1. Na2Se(111) (Fm-3m) covered by KNO3(11-20) (R3m): r2SCAN+rVV10 work of separation 0.28 J/m², shortest distance across 2.31 Å, interface dipole 0.01 eV
2. ordered RbIn2I0.5Cl0.5Br2 in Cmmm: r2SCAN+SOC mean electron mass 0.38 m_e
3. amorphous hafnium aluminum zirconium lanthanum oxide (Al/(Hf+Al+Zr+La) = 0.16, Zr/(Hf+Al+Zr+La) = 0.16, La/(Hf+Al+Zr+La) = 0.08): r2SCAN+rVV10 (remark: a learned potential made the glass; this method failed its lab check; its conductivities tend to be low) Allen-Feldman thermal conductivity (100 K) 0.390 W/(m K), Allen-Feldman thermal conductivity (150 K) 0.548 W/(m K), Allen-Feldman thermal conductivity (200 K) 0.671 W/(m K), Allen-Feldman thermal conductivity (250 K) 0.762 W/(m K), Allen-Feldman thermal conductivity (400 K) 0.911 W/(m K), Allen-Feldman thermal conductivity (500 K) 0.957 W/(m K)
4. AlCuRu in Imma, +1% [001] uniaxial strain, lateral dimensions fixed: DFT (PBEsol) density of states within about 0.2 eV of the Fermi level 0.838 states/eV per atom, spin polarisation near the Fermi level -17.28 %, largest spin moment on one atom 0.468 μB, energy relative to the unstrained cell 1.091 meV/atom, uniaxial stress, positive in tension 3.168 GPa
5. La4Ge2N in P21/m: r2SCAN meta-GGA net moment 0.1 μB/atom
6. Ga2Pt2ScIn in P-3m1, P = 7.5 GPa: r2SCAN meta-GGA density of states within about 0.2 eV of the Fermi level 0.387 states/eV per atom
7. Ni3Ca2 in Cmce, (110) surface, outermost layer CaNi, subsurface CaNi: r2SCAN meta-GGA work function 2.9 eV
8. Ge3Te4 in C2/m, temperature: 300: r2SCAN+rVV10 share of the heat-carrying phonons' scattering that is by four-phonon collisions at 300 K by the Boltzmann equation in r2SCAN 10.7 %, free path beyond which half of the heat is carried at 300 K by the Boltzmann equation in r2SCAN 19.2 nm
9. CuPdLa2Si2 in P-6m2: r2SCAN meta-GGA quadrupole coupling size (Pd) 216 MHz, highest NQR line (Pd) 64.7 MHz, field gradient Vzz (Cu) 7.21 ×10²¹ V/m², field gradient's asymmetry (Cu) 0.00, quadrupole coupling size (Cu) 38.4 MHz, highest NQR line (Cu) 19.2 MHz
10. Cr3Mn2LiO8 in R3m: r2SCAN+U nearest neighbours (Mn–O) 1.91 Å, nearest neighbours (Li–O) 1.92 Å, nearest neighbours (Cr–O) 1.97 Å
11. Al2Co3Nb in P4/mmm, (110) surface, t_film = 7.8 Å: MACE-MPA-0 (machine-learned potential) surface energy 2.0 J/m2
12. LiMnSO4F in P-1: r2SCAN+U hole mass (at 6° from c) 12 m_e, hole mass (at 6° from the normal to the bc plane) 41 m_e
13. KSi2O3N in P6322: r2SCAN shifted to the HSE06 gap onset of direct absorption at 1 per μm 5.94 eV, calculated onset above band gap 0.36 eV, onset of direct absorption at 10 per μm 7.80 eV, direct absorption at 589 nm 0.00 per μm, efficiency of an ideal solar cell 0.5 μm thick by direct absorption 0.0 %
14. GaPd2 in Pnma: r2SCAN meta-GGA energy of formation -0.6 eV/atom; vs experiment: formation enthalpy = -193 kJ/mol (by high-temperature direct synthesis calorimetry)
15. ordered Sc0.125Ga0.875N in Cm, evaluated at temperature T = 300 K: r2SCAN meta-GGA lattice thermal conductivity (a) 86 W/(m K), lattice thermal conductivity (b) 92 W/(m K), lattice thermal conductivity (c) 90 W/(m K)
16. LaIn6Sn in Cmmm: r2SCAN meta-GGA energy of formation -0.2 eV/atom
17. C12H10O2PbS2 in P21/c, (101) surface, outermost layer H, subsurface half a layer of H4C2O2, 2 C and H, from the bulk band edges: r2SCAN+rVV10 surface ionization energy 5.1 eV
18. NiFeTi2Sb2 in R3m: r2SCAN meta-GGA electrons per atom (filled shells, Ti 3d) 2.9, band centre from the valence band top (filled shells, Ti 3d) -1.59 eV, electrons per atom (filled shells, Fe 3d) 7.2, band centre from the valence band top (filled shells, Fe 3d) -1.10 eV, electrons per atom (filled shells, Ni 3d) 8.9, band centre from the valence band top (filled shells, Ni 3d) -2.31 eV
19. InBr in Cmcm: rVV10 energy of formation -0.7 eV/atom; vs experiment: formation enthalpy = -173.8 kJ/mol, or -0.9007 eV/atom (298 K)
20. karrooite (Ti2MgO5) in Cmcm: SCAN+rVV10 calculated widest gap near the Fermi level 3.293 eV, calculated gap between filled and empty levels 3.293 eV; vs experiment: band gap = 3.4 eV (pseudobrookite)
21. Rb3SeO4F in P-43m: r2SCAN meta-GGA distance to the next valence band 0.00 eV
22. CuNa2CsO2 in Pnnm: r2SCAN meta-GGA field gradient Vzz (Cs) -10.8 ×10²¹ V/m², field gradient's asymmetry (Cs) 0.75, quadrupole coupling size (Cs) 0.894 MHz, highest NQR line (Cs) 0.180 MHz, field gradient Vzz (Na) 3.03 ×10²¹ V/m², field gradient's asymmetry (Na) 0.25
23. Ta3Gd12AsO28 in C2/m: r2SCAN meta-GGA shear modulus 83 GPa, Young's modulus 209 GPa
24. Ca0.625Sr0.375SiO3 in P-1, random solid solution: r2SCAN meta-GGA volume 13 Å³/atom